DFT results

When the (10-10) surface of Ta3V3Rh2 (space group R32) (6.0 Å film) is calculated with optB88-vdW, the density of states N(E) averaged over approximately E_F ± 0.2 eV is 1.327 states/eV per atom.

We ran hybrid DFT (HSE06) on Ti2TaGe6 (space group C222) and found that its density of states N(E) averaged over approximately E_F ± 0.2 eV is 0.263 states/eV per atom.

When MoRh₈ (space group I4/mmm) (-1% biaxial strain in the (001) plane) is calculated with DFT-PBEsol, the density of states N(E) averaged over approximately E_F ± 0.2 eV is 0.998 states/eV per atom, the strain energy per atom is 4.398 meV per atom and the average in-plane stress (tensile positive) is -4.883 GPa.

When Pd5Ge (space group C2/m) (on the lattice of Ni5Ge) is calculated with DFT (LDA), the density of states N(E) averaged over approximately E_F ± 0.2 eV is 0.577 states/eV per atom.

We ran DFT (r2SCAN) on the (101) surface of Pt2Ni3 (space group I4/mmm) (5.3 Å film) (remark: doubtful) and found that its density of states N(E) averaged over approximately E_F ± 0.2 eV is 0.988 states/eV per atom.

When HfRh₅ (space group Cmmm) (+3% biaxial strain in the (100) plane, other dimensions held) is calculated with DFT-PBEsol, the density of states N(E) averaged over approximately E_F ± 0.2 eV is 1.244 states/eV per atom, the strain energy per atom is 41.42 meV per atom and the average in-plane stress (tensile positive) is 14.35 GPa.

When a (110) film of MgYPdAu (about 12 Å thick, with Cu for the outermost Au) is calculated with hybrid DFT (HSE06), the density of states N(E) averaged over approximately E_F ± 0.2 eV is 0.524 states/eV per atom.

We ran LAK on VRh (space group Cmmm) and found that its density of states N(E) averaged over approximately E_F ± 0.2 eV is 0.509 states/eV per atom and its mean Fermi velocity ⟨v_F⟩ is 3.324 10⁵ m/s.

We ran DFT (LDA) on Ba₃MgO (space group Pm3̄m) (+1% biaxial strain in the (001) plane) and found that its density of states N(E) averaged over approximately E_F ± 0.2 eV is 1.025 states/eV per atom, its strain energy per atom is 0.575 meV per atom and its average in-plane stress (tensile positive) is 0.303 GPa.

We ran PBEsol+D3(BJ)-ATM on gamma-TiCu (space group P4/nmm) (+0.75% shear strain between [001] and [100]) and found that its density of states N(E) averaged over approximately E_F ± 0.2 eV is 0.580 states/eV per atom, its mean Fermi velocity ⟨v_F⟩ is 4.047 10⁵ m/s, its strain energy per atom is 0.254 meV per atom and its τ is 0.810 GPa.

When fluorite-type NiSi₂ (+2% uniaxial strain along [110]) is calculated with DFT (r2SCAN), the density of states N(E) averaged over approximately E_F ± 0.2 eV is 0.272 states/eV per atom, the mean Fermi velocity ⟨v_F⟩ is 6.594 10⁵ m/s, the polarization-averaged intraband plasma energy is 5.340 eV, the orientation-averaged ρλ product is 13.96 10⁻¹⁶ Ω m², the strain energy per atom is 1.913 meV per atom and the σ_uniaxial (tensile > 0) is 2.954 GPa. Experimentally, unstrained NiSi2 (Fm-3m) has a plasma energy of 4.6 eV.

When Zr3Al (space group Pmmn) (on the lattice of Zr3Sn) is calculated with hybrid DFT (HSE06), the density of states N(E) averaged over approximately E_F ± 0.2 eV is 0.581 states/eV per atom.

When the Heusler TiFe₂Ga (110) surface (6.1 Å film) is calculated with DFT (r2SCAN), the density of states N(E) averaged over approximately E_F ± 0.2 eV is 0.701 states/eV per atom, the spin polarization near E_F is -32.85 % and the maximum local spin moment is 2.573 Bohr magnetons.

We ran hybrid DFT (HSE06) on NbRh (space group P2/m) and found that its density of states N(E) averaged over approximately E_F ± 0.2 eV is 0.769 states/eV per atom.

We ran AM05 on FePdAl₂ (space group P4/mmm) and found that its density of states N(E) averaged over approximately E_F ± 0.2 eV is 0.316 states/eV per atom and its mean Fermi velocity ⟨v_F⟩ is 4.511 10⁵ m/s.

When Ag2ZnGeTe4 (space group I-42m) is calculated with PBEsol+D3(BJ), the density of states N(E) averaged over approximately E_F ± 0.2 eV is 0.128 states/eV per atom.